When WP (Pnma, 8 atoms per cell, single crystal, 120 K, single-crystal XRD) is measured, the volume of the unit cell is 115.9 Å³, or 14.49 Å³ per atom.